Computed values

| formula | symmetry | system | expt. | theory | remark | result |
|---|---|---|---|---|---|---|
| tetragonal CdSnAs2 (100)/tetragonal CdZnTe2 (001) [zincblende (100)] interface, coincidence cell 3 | - | - | - | r2SCAN+rVV10 | - | separation work 1.18 J/m²; shortest interfacial contact distance 2.45 angstrom |
| Ba2Lu(BO3)2Cl | P21/m | - | - | r2SCAN | - | hole eff. mass (b direction) 2.1 m₀; hole effective mass along a direction 24° from [10−1] 3.8 m₀; hole effective mass along a direction 7° from [101] 22 m₀ |
| GaS | Pnnm | - | GaS (P63/mmc): static permittivity = 8.63 (average over crystal directions) | PBEsol | - | static relative permittivity 11.3 |
| SrMn4S8 | R-3m | - | - | r2SCAN + SOC | - | spin magnetization 0.19 T |
| α-Na2S2 | - | - | density = 2.01 g/cm³ (α, Na2O2 type) | r2SCAN | - | ΔE_hull 0.0 meV per atom; cohesive energy 3.02 eV per atom; mass per unit volume 2.05 g cm⁻³ |
| Ca2ZnBi2 | Cmc21 | holes | - | r2SCAN + SOC | The undoped crystal's own electrons and holes change the coefficient by 10 μV/K or more up to 10¹⁹ per cm³ at 300 K, up to 10²⁰ at 600 K and up to 10²⁰ at 900 K, and the second set's often at heavier doping and lower temperature too. Those values, of which some even have their sign reversed, hang on the overlap, and on giving electrons and holes the same relaxation time. r2SCAN can close a real gap. HSE06 gives these bands no gap | thermoelectric power (TEP) at 600 K with doping of 1e+18 per cubic centimetre -19 μV/K; thermoelectric power (TEP) at 600 K with doping of 1e+19 per cubic centimetre -11 μV/K; thermoelectric power (TEP) at 600 K with doping of 1e+20 per cubic centimetre 55 μV/K; thermoelectric power (TEP) at 600 K with doping of 1e+21 per cubic centimetre 31 μV/K |
| Ag2InBS4 | I-4 | - | - | r2SCAN | - | ⟨q_Bader⟩(Ag) 0.43 e; ⟨q_Bader⟩(In) 1.33 e; ⟨q_Bader⟩(B) 1.63 e; ⟨q_Bader⟩(S) -0.96 e |
| Ag2HgSnTe2S2 | Fmm2 | holes | - | r2SCAN + SOC | The undoped crystal's own electrons and holes change the coefficient by 10 μV/K or more up to 10¹⁹ per cm³ at 300 K, up to 10²⁰ at 600 K and up to 10²⁰ at 900 K, and the second set's often at heavier doping and lower temperature too. Those values, of which some even have their sign reversed, hang on the overlap, and on giving electrons and holes the same relaxation time. r2SCAN can close a real gap. HSE06 gives these bands a gap of 0.29 eV | maximum PF/τ at 300 K 22 ×10¹⁰ W/(m K² s); maximum PF/τ at 600 K 42 ×10¹⁰ W/(m K² s); maximum PF/τ at 900 K 52 ×10¹⁰ W/(m K² s) |
| TiRhCuIn | F-43m | - | - | r2SCAN | - | volume-normalised absorption cross-section of a small spherical particle in water over 400–700 nm 12 μm²/μm³; volume-normalised absorption cross-section of a small spherical particle in water over 700–1350 nm 3.9 μm²/μm³ |
| amorphous Hf63Zr23Ti9Al5 oxide | - | - | - | r2SCAN with HSE06's shift | a learned potential made the glass | calculated Tauc band gap 4.56 eV; refractive index (633 nm) 2.127 |
| Ba2Nb5O9 | P4/mmm | - | - | r2SCAN | - | rms vibrational amplitude of barium in the c direction at 298 K 0.078 angstrom; Ba RMS displacement ⊥ c at 298 K 0.078 angstrom; rms vibrational amplitude of niobium in the c direction at 298 K 0.053 angstrom; Nb RMS displacement ⊥ c at 298 K 0.051 angstrom; rms vibrational amplitude of oxygen in the c direction at 298 K 0.072 angstrom; O RMS displacement ⊥ c at 298 K 0.074 angstrom |
| BaSrSi | P4/nmm | - | - | r2SCAN | - | barium electric field gradient (Vzz) 3.49 ×10²¹ V/m²; electric field gradient asymmetry η at the barium nucleus 0.00; abs(CQ) for Ba 19.9 MHz; highest Ba NQR frequency 9.96 MHz; strontium electric field gradient (Vzz) -0.054 ×10²¹ V/m²; electric field gradient asymmetry η at the strontium nucleus 0.00 |